Computed values

r2SCAN+rVV10 gives Br6 H1 K2 Sc1 (space group P-1, #2) an electron density of states mass of 10 m_e, an effective density of conduction states at 300 K of 8.3e+20 per cm³, a distance to the next conduction band of 0.03 eV, a hole mass of 3.6 m_e, a hole density of states mass of 7.3 m_e and an effective density of valence states at 300 K of 4.9e+20 per cm³. rev-vdW-DF2 predicts that S3 Se5 W4 (space group Cm, #8) has a volume of 19.7 Å³/atom. DFT-r2SCAN gives Hf4 Mg1 Se8 (space group C2/m, #12) a mean Bader basin volume (Mg) of 6.1 Å³, a mean Bader basin volume (Hf) of 13.5 Å³ and a mean Bader basin volume (Se) of 31.8 Å³. DFT-r2SCAN predicts that Ir7 V3 (space group C2/m, #12) has a unscreened plasma energy of free electrons of 4.23 eV, a least unscreened plasma energy over polarisations of 3.83 eV, a sunlight absorbed by an opaque piece of 32 %, a daylight through a 10 nm film of 8 %, a width of hyperbolic range of 0.00 eV and a mean interband ε2 from 800 to 2500 nm of 64. DFT-r2SCAN gives Ga12 Sc3 Zr1 (space group P4/mmm, #123) a states at the Fermi level of 0.37 per eV per atom. DFT-r2SCAN gives Ba2LaIrO6 (space group R-3) a magnetic moment of 0.20 μB/atom. DFT-r2SCAN gives In8 Mg3 Sr3 (space group Immm, #71) a superconducting temperature at other mu star (0.10) of 0.31 K and a superconducting temperature at other mu star (0.16) of 0.00 K. DFT-r2SCAN gives F1 In1 O1 (space group Fddd, #70) a strongest Raman line of 277 cm-1, a strongest Raman line percent of area of 36, a strongest Raman line efficiency of 15 ×10⁻⁹ per cm per sr, a total Raman efficiency of 40 ×10⁻⁹ per cm per sr and a mean electronic permittivity of 3.47. DFT-r2SCAN gives a (01-12)-oriented surface of Mo4 Nb2 W3 (space group P-3m1, #164) a work function of 3.86 eV. DFT (LDA) gives Bi1 Cu3 Te4 (space group C2/m, #12) a density of states within about 0.2 eV of the Fermi level of 0.410 states/eV per atom. DFT-r2SCAN gives the (101) surface of chalcopyrite MgSiAs2 (space group I-42d) (ending in half a plane of As over Mg, from the bulk band edges) a surface electron affinity of 3.30 eV. DFT-r2SCAN predicts that LuBi3O6 (space group R-3) has a magnetic moment of 0.00 μB/atom. DFT-r2SCAN gives Na2 O7 Si2 Zn2 (space group Ama2, #40) (at 600 K) a frequency below which heat is carried in 100 nm grains (50%) of 62 cm-1 and a frequency below which heat is carried in 100 nm grains (90%) of 166 cm-1. rev-vdW-DF2 gives a neutral P vacancy in TaNb3As2P2 (space group C2) (32-atom cell) a density of states within about 0.4 eV of the Fermi level of 0.397 states/eV per atom. DFT-r2SCAN gives rhombohedral LaWN3 a formation energy of -1.22 eV/atom. DFT-r2SCAN predicts that Cu1 Pd1 Se1 (space group C2/m, #12) has a resistivity times mean free path along worst axis of 17.2 ×10⁻¹⁶ Ω m². DFT-r2SCAN predicts that N2 Sn1 Y3 (space group P6_3/mmc, #194) has a plasma frequency of 3.64 eV, a rms Fermi velocity of 6.87 ×10⁵ m/s, a resistivity times mean free path of 26.1 ×10⁻¹⁶ Ω m², a lowest plasma frequency of 1.86 eV, a highest plasma frequency of 4.26 eV and a resistivity times mean free path along best axis of 19.2 ×10⁻¹⁶ Ω m². r2SCAN+rVV10 predicts that As5 H1 Sr8 (space group I-4, #82) has a mean Bader basin volume (Sr) of 21.3 Å³, a mean Bader basin volume (As) of 43.8 Å³ and a mean Bader basin volume (H) of 23.4 Å³. r2SCAN+D3(BJ) gives Bi1 Sb3 Se1 Te5 (space group Pm, #6) (on the lattice of InSb3SeTe5) a lowest optical phonon at the zone centre (negative if imaginary) of 38.20 cm⁻¹. DFT-r2SCAN predicts that stannite Cu2ZnSiSe4 has a highest phonon frequency of 417 cm-1, a highest longitudinal phonon frequency at gamma of 417 cm-1, a mean phonon frequency of 173 cm-1, a Debye temperature of the mean phonon frequency of 332 K, a widest phonon gap of 153 cm-1 and a zero point energy of 32.2 meV/atom. PBEsol+U predicts that Co1 Cs2 O4 Si1 (space group Cmc2_1, #36) has a largest spin moment on one atom of 2.723 μB. r2SCAN with HSE06 band edges predicts that La-site Ho in In1 La1 S3 (space group Pnma, #62) (remark: 4f levels left out) has a transition level above valence band (+2/0) of 0.64 eV and a transition level below conduction band (+2/0) of 1.16 eV. optB88-vdW predicts that Sr4Te2BrCl3 (space group Cm) has a formation energy of -2.38 eV/atom. r2SCAN+U, Reuss's bound at 300 K gives delafossite CoPdO2 (space group R-3m, #166) a bulk modulus of 211 GPa. In experiments on it, the bulk modulus is 224 GPa (delafossite, 3rd-order Birch-Murnaghan fit, high-pressure XRD). PBEsol, Reuss's bound, as under hydrostatic pressure predicts that As1 Ce1 Rh1 (space group Pnma, #62) has a bulk modulus of 70 GPa. As measured, As1 Ce1 Rh1 (Pnma) has a bulk modulus of 70 GPa (250 K, synchrotron powder XRD in a diamond anvil cell to 2.5 GPa). DFT-r2SCAN gives Cr1 F6 Mn1 (space group R-3, #148) (on the lattice of CdCrF6) a density of states within about 0.2 eV of the Fermi level of 0.618 states/eV per atom, a spin polarisation near the Fermi level of 100 % and a largest spin moment on one atom of 3.607 μB. r2SCAN + SOC predicts that holes in Ge2 S1 Se3 (space group Cm, #8) has a Seebeck coefficient at 900 K (doping 1e+18 per cm³) of 769 μV/K, a Seebeck coefficient at 900 K (doping 1e+19 per cm³) of 577 μV/K, a Seebeck coefficient at 900 K (doping 1e+20 per cm³) of 380 μV/K and a Seebeck coefficient at 900 K (doping 1e+21 per cm³) of 184 μV/K. DFT-r2SCAN predicts that Ag1 La3 Sn1 (space group C2/m, #12) has a mean Bader charge (La) of 0.96 e, a mean Bader charge (Ag) of -1.25 e and a mean Bader charge (Sn) of -1.63 e. DFT-r2SCAN predicts that Fe1 H6 Th1 (space group R-3m, #166) has a distance to the next valence band of 0.14 eV. r2SCAN+rVV10 gives As1 P1 Sb2 (space group Pm, #6) a plasma frequency of 2.08 eV, a rms Fermi velocity of 6.97 ×10⁵ m/s, a resistivity times mean free path of 82.9 ×10⁻¹⁶ Ω m², a lowest plasma frequency of 2.03 eV, a highest plasma frequency of 2.15 eV and a resistivity times mean free path along best axis of 75.5 ×10⁻¹⁶ Ω m². r2SCAN + SOC predicts that electrons in Cu2CdGeSe2S2 (space group C2) (remark: The undoped crystal's own electrons and holes change the coefficient by 10 μV/K or more up to 10¹⁸ per cm³ at 600 K and up to 10¹⁹ at 900 K, and the second set's often at heavier doping and lower temperature too. Those values hang on the gap, and on giving electrons and holes the same relaxation time. r2SCAN usually makes a gap too narrow. HSE06 gives these bands a gap of 1.18 eV) has a highest power factor over relaxation time (300 K) of 1.6 ×10¹⁰ W/(m K² s), a highest power factor over relaxation time (600 K) of 7.0 ×10¹⁰ W/(m K² s) and a highest power factor over relaxation time (900 K) of 15 ×10¹⁰ W/(m K² s). DFT-PBEsol gives a (100)-oriented surface of Ag4 Au5 (space group I4/mmm, #139) (4.3 Å film) (remark: doubtful) a density of states within about 0.2 eV of the Fermi level of 0.226 states/eV per atom.